First-principles data

[r²SCAN] Ni2Ta9S6 (P-62m), (11-20) surface, ending in half a plane of S over Ta (out of Ta2S), S, half a plane of S and 2 Ta and, on the other side, ending in half a plane of S over TaS (out of Ta2S), 2 Ta, half a plane of S and Ta: γ_avg = 1.44 J m⁻², mean tensile surface stress τ (in-plane average) = -0.9 N/m
[r²SCAN] Lu3BC3 (Cmcm, No. 63): shear modulus G = 60.5 GPa, elastic modulus = 157 GPa, Poisson ratio = 0.30, density = 9.81 g/cm³, incompressibility K = 131 GPa, universal elastic anisotropy index = 2.7
[r2SCAN+U+rVV10] TlMn3Br8 (R-3m): EFG tensor eigenvalue Vzz for Tl = 4.64 ×10²¹ V/m², EFG asymmetry parameter η at the Tl site = 0.00, EFG tensor eigenvalue Vzz for Mn = -1.13 ×10²¹ V/m², EFG asymmetry parameter η at the Mn site = 0.75, absolute value of the nuclear quadrupole coupling constant of manganese = 9.02 MHz, position of the highest-frequency peak in the manganese NQR spectrum = 2.48 MHz
[MACE-MPA-0 (machine-learned potential)] stannite HgCu2GeS4 (I-42m, No. 121): volume = 21 Å^3/atom [observed: volume 19.84 Å³/atom (diffraction)]
[r²SCAN] MnCrSi2 (P2_1, No. 4): shear modulus G = 130 GPa, elastic modulus = 320 GPa, Poisson ratio = 0.23, density = 5.70 g/cm³, incompressibility K = 198 GPa, universal elastic anisotropy index = 0.04
[HSE06 + SOC] Sr3Ba3As4P2 (P-62m, No. 189): equilibrium electron-hole pair density of the undoped crystal at 600 K = 8.2e+15 cm⁻³, equilibrium electron-hole pair density of the undoped crystal at 900 K = 3.2e+17 cm⁻³
[r²SCAN] HfAg2F6 (P2_1/c, No. 14): shear modulus G = 5.2 GPa, elastic modulus = 14.3 GPa, Poisson ratio = 0.36, density = 5.56 g/cm³, incompressibility K = 15.6 GPa, universal elastic anisotropy index = 1.1
[r²SCAN] Pd3Ta2Se8 (Pbam, No. 55): Pd 4d PDOS per atom integrated over occupied states = 8.9, centre of gravity of the occupied Pd 4d states with respect to the top of the valence band = -2.95 eV, Ta 5d PDOS per atom integrated over occupied states = 3.7, Se 4p PDOS per atom integrated over occupied states = 4.3, centre of gravity of the occupied Se 4p states with respect to the top of the valence band = -2.77 eV
[r²SCAN] monoclinic Ga2S3: strongest infrared line wavenumber = 304 cm^-1, integrated IR intensity (strongest peak) = 424 km/mol, combined IR intensity of all vibrational modes = 1606 km/mol, maximum polar-mode LO frequency ωLO = 432 cm^-1 [observed: Ga2S3 (γ, F-43m): zone-centre LO phonon 10.8 THz (298 K, infrared reflectivity)]
[r2SCAN+rVV10] film of hexagonal MoTe2(0001) on trigonal CaZn2As2(0001): work of separation = 0.376 J m⁻², minimum atom–atom distance between film and substrate = 3.01 Å, interfacial dipole energy = -0.299 eV
[r2SCAN with HSE06 band edges] Sc2Mo3O12 (Pbcn), Sc on Mo's site, site 8d at 0.14 0.4 0.38, in the growth that favours it most: defect formation energy E^f for a mid-gap Fermi level = 5.88 eV
[r2SCAN+rVV10] Sn6As2TeS3 (C2/m): Bader partial charge averaged over Sn sites = 0.87 e, Bader partial charge averaged over As sites = -0.80 e, Bader partial charge averaged over Te sites = -0.65 e, Bader partial charge averaged over S sites = -0.99 e
[PBEsol] PtCo2FeB2 (Fmm2, No. 42): calculated band gap = 0.0 eV
[r²SCAN] Ga3IrScY2Ge2 (Amm2, No. 38): EFG tensor eigenvalue Vzz for Y = 2.69 ×10²¹ V/m², EFG asymmetry parameter η at the Y site = 0.38, EFG tensor eigenvalue Vzz for Sc = 1.35 ×10²¹ V/m², EFG asymmetry parameter η at the Sc site = 0.44, absolute value of the nuclear quadrupole coupling constant of scandium = 7.18 MHz, position of the highest-frequency peak in the scandium NQR spectrum = 1.51 MHz
[PBEsol] ReSrF6 (R-3, No. 148) (remark: without LO-TO splitting): highest Γ-point phonon frequency = 649 cm^-1
[r²SCAN] ordered Ge0.4375Si0.5625 (P1, No. 1): hole effective mass mh* at 25° from [100] = 0.27 m0, mh* at 11° from [101] = 0.31 m0, hole effective mass at 3° from the normal to the ac plane = 0.32 m0
[r2SCAN+rVV10] RhAlCl6 (C2, No. 5): exfoliation energy = 13.2 meV/Å^2, energy of exfoliation = 50 meV/atom, monolayer ionization energy = 7.26 eV, electron affinity of the monolayer = 4.84 eV, layer thickness d (between outermost atomic centres) = 2.65 Å
[r2SCAN+rVV10] Np3YCs4S8 (R-3m, No. 166): electron DOS mass mde = 0.54 m0, 300 K effective density of conduction-band states NC = 1e+19 cm⁻³, energy separation to the next conduction band of the same spin = 0.00 eV, ΔE from CBM to opposite-spin CBM = 0.30 eV, valence-band hole effective mass = 1.4 m0, hole density-of-states effective mass = 1.9 m0
[r2SCAN + SOC] IrAsBr2 (P3m1, No. 156): Eg (r2SCAN+SOC) = 1.39 eV
[HSE06 + SOC] AlScY2O6 (P2_1/c, No. 14), CB electrons: 900 K Seebeck coefficient when doped to 1e+18 carriers per cubic centimeter = -690 μV/K, 900 K Seebeck coefficient when doped to 1e+19 carriers per cubic centimeter = -492 μV/K, 900 K Seebeck coefficient when doped to 1e+20 carriers per cubic centimeter = -298 μV/K, 900 K Seebeck coefficient when doped to 1e+21 carriers per cubic centimeter = -128 μV/K
[r²SCAN] Cr4NbC3 (R-3m, No. 166): ΔHf = -0.1 eV atom⁻¹
[r2SCAN+rVV10] NbOF3 (Cmcm, No. 63): ΔHf = -3.3 eV atom⁻¹
[PBEsol] Pd4Ba4Te3Se (Imm2, No. 44), +1% biaxial strain in the (010) plane: volume = 28 Å^3/atom
[HSE06] FeCu2Na3O6 (C2/m, No. 12), temperature: 300: relative contribution of four-phonon processes to the scattering of heat-carrying modes at 300 K, from the Boltzmann transport equation with HSE06 = 5.9 %, Λ50 at 300 K (phonon BTE, HSE06) = 28.7 nm